| formula | space group | system | theory | computed energy band gap [eV] | observed |
|---|---|---|---|---|---|
| low quartz (silica) | - | (0001) biaxial strain, ε = -1% | r2SCAN+rVV10 | 6.19 | unstrained SiO2 (quartz, P3121): band gap 9.0 eV (approximate) |
| RbCa₄AsO₃ | P-6m2, hexagonal | +1.6% strain applied along the [0001] axis | HSE06@PBE | 1.99 | - |
| MgCd₃Te₄ | P-43m, cubic | - | PBE+D3 | 1.25 | - |
| TlSiTe₂ | I-42m, tetragonal | - | HSE06 | 1.75 | - |
| TaMo₂ | P-3m1, trigonal | in the WMo₂ lattice | LDA | 0.00 | - |
| titanium aluminide | P-6m2, hexagonal | +2% biaxial strain parallel to (0001), zero out-of-plane strain | LDA | 0.00 | unstrained TiAl (P4/mmm): band gap 0 eV (metallic, no gap) |
| barium nitride hydride | R-3m, rhombohedral | - | G0W0 with spin-orbit coupling | 2.27 | - |
| LiGa₂SbSe₂ | I-4m2, tetragonal | - | HSE06 | 0.87 | - |